Calculated properties

DFT-LDA gives orthorhombic MoPt<sub>3</sub> in Pmmm, No. 47 a density of electronic states g(E) within roughly 0.2 eV on either side of the Fermi level of 0.743 states/eV per atom and a mean Fermi velocity ⟨v<sub>F</sub>⟩ of 5.187 10⁵ m/s.

LDA (VWN) predicts that HfNb2Mo3 in Cmmm has a density of electronic states g(E) within roughly 0.2 eV on either side of the Fermi level of 0.926 states/eV per atom.

DFT (r2SCAN) gives tetragonal CaY<sub>2</sub>SnO in P4/mmm, No. 123 a density of electronic states g(E) within roughly 0.2 eV on either side of the Fermi level of 0.719 states/eV per atom, a ħω_p (directional average) of 4.278 eV, a bare in-plane plasma frequency ω<sub>p</sub>,ab of 4.291 eV, a Drude plasma energy ħω_p along the c axis of 4.251 eV, a bulk resistivity × MFP, directional mean of 12.79 10⁻¹⁶ Ω m² and a ρλ perpendicular to the c-axis of 12.42 10⁻¹⁶ Ω m².

WC gives orthorhombic MoRu<sub>5</sub> in Cmmm, No. 65 ((001) biaxial strain, ε = +2%) a density of electronic states g(E) within roughly 0.2 eV on either side of the Fermi level of 1.100 states/eV per atom.

DFT (PBEsol) predicts that the (110) surface of Rb2NaNiF6 in Fm-3m (11.8 Å film) has a density of electronic states g(E) within roughly 0.2 eV on either side of the Fermi level of 0.342 states/eV per atom, a near-E<sub>F</sub> spin polarization of 99.98 % and a largest local magnetic moment (spin contribution) of 0.910 μB.

DFT (r2SCAN) predicts that tetragonal BaRu<sub>2</sub>BiP in I4mm, No. 107 has a density of electronic states g(E) within roughly 0.2 eV on either side of the Fermi level of 0.447 states/eV per atom, an isotropic shear modulus μ (Hill approximation) of 32.98 GPa, a VRH-averaged elastic modulus E of 85.58 GPa, a C<sub>11</sub> of 137.2 GPa, a C<sub>12</sub> of 72.39 GPa and a C<sub>13</sub> of 53.43 GPa.

WC gives tetragonal YSc<sub>2</sub>Au<sub>3</sub> in P4/mmm, No. 123 a density of electronic states g(E) within roughly 0.2 eV on either side of the Fermi level of 0.742 states/eV per atom.

DFT-LDA predicts that orthorhombic Nb<sub>3</sub>PbC in Cmcm, No. 63 has a density of electronic states g(E) within roughly 0.2 eV on either side of the Fermi level of 0.619 states/eV per atom.

SCAN gives tetragonal ZrMnGe in I4/mmm, No. 139 a density of electronic states g(E) within roughly 0.2 eV on either side of the Fermi level of 0.734 states/eV per atom, a near-E<sub>F</sub> spin polarization of -31.62 % and a largest local magnetic moment (spin contribution) of 2.664 μB.

vdW-DF-cx gives tetragonal CoAg<sub>8</sub> in I4/mmm, No. 139 a density of electronic states g(E) within roughly 0.2 eV on either side of the Fermi level of 0.643 states/eV per atom, a near-E<sub>F</sub> spin polarization of -59.46 % and a largest local magnetic moment (spin contribution) of 1.724 μB.

hybrid DFT (HSE06) predicts that orthorhombic W<sub>3</sub>CrB<sub>4</sub> in Imm2, No. 44 has a density of electronic states g(E) within roughly 0.2 eV on either side of the Fermi level of 0.288 states/eV per atom.

optB86b-vdW predicts that fcc Pd ((111) biaxial strain, ε = -1.5%) has a density of electronic states g(E) within roughly 0.2 eV on either side of the Fermi level of 2.167 states/eV per atom, a mean Fermi velocity ⟨v<sub>F</sub>⟩ of 2.970 10⁵ m/s, a ħω_p (directional average) of 7.482 eV, a bare in-plane plasma frequency ω<sub>p</sub>,ab of 7.710 eV, a Drude plasma energy ħω_p along the c axis of 7.004 eV and a bulk resistivity × MFP, directional mean of 4.133 10⁻¹⁶ Ω m². In the lab, unstrained Pd (Fm-3m) shows a plasma energy of 5.67 eV (from infrared Drude fit, optical), a plasma energy of 5.5 eV and a plasma energy of 5.46 eV (Drude fit by eye to infrared optical constants).

DFT (PBEsol) predicts that orthorhombic Zr<sub>2</sub>Al<sub>3</sub> in Cmcm, No. 63 has a density of electronic states g(E) within roughly 0.2 eV on either side of the Fermi level of 0.386 states/eV per atom.

r2SCAN+D3(BJ)-ATM predicts that rhombohedral TiNb<sub>2</sub>Ru<sub>4</sub>Al in R-3m, No. 166 (+2% biaxial strain in (0001), no Poisson relaxation) has a density of electronic states g(E) within roughly 0.2 eV on either side of the Fermi level of 0.456 states/eV per atom, an E<sub>strain</sub> of 19.83 meV/atom and an average in-plane stress (tensile positive) of 10.34 GPa.

optB86b-vdW gives monoclinic V<sub>2</sub>MoTe<sub>6</sub> in C2/m, No. 12 (+1.5% [100] uniaxial strain) a density of electronic states g(E) within roughly 0.2 eV on either side of the Fermi level of 0.424 states/eV per atom.

DFT (r2SCAN) predicts that rhombohedral Fe<sub>3</sub>Si<sub>2</sub> in R-3m, No. 166 has a density of electronic states g(E) within roughly 0.2 eV on either side of the Fermi level of 0.562 states/eV per atom, a near-E<sub>F</sub> spin polarization of -13.92 % and a largest local magnetic moment (spin contribution) of 2.040 μB.